First-principles data

alpha-samarium metaborate | r2SCAN | volume 9.9 Å³/atom; vs experiment: volume 10.00 Å³/atom (diffraction)
TiLi2N2 [P-3m1] | HSE06 | computed least direct gap 2.60 eV | computed band gap with spin-orbit coupling 1.89 eV
AuY3 [Pnma] | r2SCAN | formation energy -0.51 eV/atom
TiBa2S3Se(010) slab [Immm], thickness t = 9.8 Å | HSE06 | surface ionization energy 4.84 eV
Ca6TeSe5 [C2/m] | r2SCAN and r2SCAN+rVV10 | static dielectric constant 11.1
CuSrAsF [P4/nmm] | r2SCAN+rVV10 | formation energy -1.98 eV/atom
V2CaK2O7 [P-1], electrons | HSE06 + spin-orbit coupling (remark: The electrons are so heavy that they may hop rather than move in bands, which the calculation assumes) | Seebeck coefficient at 900 K (doping 1e+18 per cm³) -826 μV/K | Seebeck coefficient at 900 K (doping 1e+19 per cm³) -628 μV/K | Seebeck coefficient at 900 K (doping 1e+20 per cm³) -429 μV/K | Seebeck coefficient at 900 K (doping 1e+21 per cm³) -229 μV/K
Ti2Be17 [R-3m] | r2SCAN, harmonic | lowest optical phonon at Γ (negative if imaginary) by r2SCAN 224 cm⁻¹ | highest phonon at Γ without the LO shift by r2SCAN 825 cm⁻¹ | lowest phonon among the waves that double the cell (negative if imaginary) by r2SCAN 195 cm⁻¹ | most imaginary phonon (negative, or 0 if there is none) by r2SCAN 0 cm⁻¹ | top of the phonon spectrum by r2SCAN 839 cm⁻¹ | mean phonon frequency by r2SCAN 502 cm⁻¹
BaLaAu3 [Cmcm] | r2SCAN | states at the Fermi level per eV per atom of its element (Ba 5d) 0.51 | states at the Fermi level per eV per atom of its element (La 5d) 1.08 | states at the Fermi level per eV per atom of its element (La 4f) 0.10 | states at the Fermi level per eV per atom of its element (Au 5d) 0.046
ZnLa2VO6 [R-3] | HSE06 (remark: without LO-TO splitting) | highest zone-center phonon frequency 736 cm-1
NiSbSe [Pmn21] | r2SCAN (remark: metallic, and in good metals electrons carry most of the heat) | electronic thermal conductivity by Wiedemann Franz at 300 K 30 W/(m K) | bulk over shear modulus 2.07 | longitudinal sound speed 4.53 km/s | transverse sound speed 2.46 km/s | mean sound speed 2.74 km/s | Debye temperature 303 K | minimum lattice thermal conductivity 0.72 W/(m K)
HgSb2 [P-3m1] | r2SCAN+rVV10 | density 8.61 g/cm³ | energy above competing phases 41 meV/atom | cohesive energy 2.07 eV/atom | states at Fermi level 0.32 per eV per atom